First-principles data

Crystal; Space group; System; Theory; Remark; Result
UAsN; P4/nmm; -; r2SCAN+rVV10; -; V/N 16.2 A^3/atom
CuAlO2 doped to 10^20.6 cm⁻³ with magnesium, grown at 1070 °C in 10^0 bar of hydrogen with anion and copper shares of 0.7 and 1 respectively, and subsequently annealed at 600 °C; -; -; r2SCAN; "hydrogen from H2 or its compound with the anion, whichever gives it the lower chemical potential; in holes, at the solubility limit"; doping limit in cm⁻³ (log10) 20.66
Bi2Sn5I10; R-3m; -; r2SCAN+rVV10; -; total magnetic moment per atom 0.00 μB per atom
WSSe; -; sheet, two layers, parallel, S over W; LDA; -; calculated minimum direct band gap 1.280 eV
double perovskite Ba2AgIO6; -; -; HSE06 under pressure (with r2SCAN+rVV10's cells and pressures); -; HSE06 volume deformation potential of the minimum direct band gap 2.87 eV
Cu2ICl; P-4m2; -; GFN1-xTB (tight binding); doubtful: the cell and its end members may not have kept one structure; excess enthalpy over a mechanical mixture of F-43m CuI and F-43m CuCl 18.03 meV/atom
Co2PtO6; P-31m; -; r²SCAN; -; enthalpy of formation -0.85 eV per atom
Cs3Co2O5; Cm; pH: 7; a Pourbaix diagram (r2SCAN+U, with tabulated energies of ions and oxides); -; "thermodynamic driving force for aqueous decomposition at pH 7 and a potential of 1.23 V 0.57 eV per atom; atomic fraction lost to dissolution or gas evolution at pH 7 and 1.23 V (excluding O and H) 60 %; Pilling–Bedworth ratio for the O-containing solids formed at pH 7 and 1.23 V 0.3"
Sn4P3S; Pm-3m; -; r²SCAN; -; "mass per unit volume 5.63 g/cm3; E_hull (compound itself excluded from the hull) 61 meV/atom; total DOS at the Fermi energy 0.39 per eV per atom"
MnNiAl; P4/mmm; -; r²SCAN; -; total magnetic moment per atom 0.00 μB per atom
Tl2PbHgTe4; C222; -; r2SCAN+rVV10; -; "mass per unit volume 7.86 g/cm3; E_hull (compound itself excluded from the hull) 142 meV/atom; cohesive energy (E_coh) 2.48 eV per atom; total DOS at the Fermi energy 0.22 per eV per atom"
AlBr3 (aluminium tribromide); R-3; -; a calculation of effective masses (r2SCAN on HSE06+D3's structure, without spin-orbit coupling); -; "m_h* along the lightest direction 2.32 m_e; hole effective mass in the heaviest direction 3.93 m_e; splitting between the top two valence bands at the VBM 0.06 eV; minimum interband spacing to the next-higher band over near-edge electron states 0.92 eV; closest approach in energy of the top valence band to the next lower band around the VBM 0.00 eV; larger of the average electron and hole effective masses in r2SCAN 2.69 m_e"
Li4IrN2; Immm; -; r²SCAN; -; enthalpy of formation -0.37 eV per atom
SrGd2Al2O7; I4/mmm; -; r²SCAN; -; "highest magnetic moment on any atom 6.85 μ_B; net magnetization 0.00 T; E(lowest non-FM order) − E(FM) -2 meV per magnetic atom"
TlCuHfTe3; Cmcm; -; r2SCAN+rVV10; -; "mass per unit volume 8.28 g/cm3; E_hull (compound itself excluded from the hull) -6 meV/atom; cohesive energy (E_coh) 4.07 eV per atom"
ScCu2Ge2; I4/mmm; -; r²SCAN; -; "mass per unit volume 6.74 g/cm3; E_hull (compound itself excluded from the hull) 43 meV/atom; cohesive energy (E_coh) 4.32 eV per atom; total DOS at the Fermi energy 0.21 per eV per atom"
InGaAl2N4; Pm; superlattice period 2 + 2; PBEsol; -; "mass per unit volume 5.168 g/cm3; average distance from each atom to its closest neighbor 1.926 Å; unit-cell edge length a 5.593 Å; length of lattice vector b 3.223 Å; cell parameter along the c axis 10.50 Å; conventional unit cell angle β 90.11 degrees"
Li2WO4; P-1; -; r²SCAN; -; calculated minimum direct band gap 3.93 eV
TiNb2CN2; I4/mmm; -; WC; -; density of states within about 0.2 eV of the Fermi energy 0.355 states/eV per atom
Cs2Ba3Sr3; R3m; +2% uniaxial deformation along [0001]; PBE; -; "unit-cell edge length a 7.220 Å; cell parameter along the c axis 36.19 Å; mass per unit volume 2.868 g/cm3; average distance from each atom to its closest neighbor 4.421 Å; minimum distance from Cs to its nearest neighbors 4.421 Å; longest Cs bond length in the first coordination shell 4.561 Å"
Ta2Nb3; R-3m; -; PBEsol; -; "mass per unit volume 12.11 g/cm3; average distance from each atom to its closest neighbor 2.803 Å; unit-cell edge length a 4.635 Å; cell parameter along the c axis 14.16 Å; mean distance d_avg of the 8 nearest atoms from the Nb site 2.827 Å"
TiNF (titanium nitride fluoride); Pbcm; -; r²SCAN; -; ε_∞ (r2SCAN) 8.24
ScSCl; Pmmn; -; rev-vdW-DF2; -; calculated band gap 1.94 eV
ScRh2Cu5Zn2; P4/mmm; -; r²SCAN; -; "mass per unit volume 8.85 g/cm3; cohesive energy (E_coh) 4.05 eV per atom; total DOS at the Fermi energy 0.28 per eV per atom"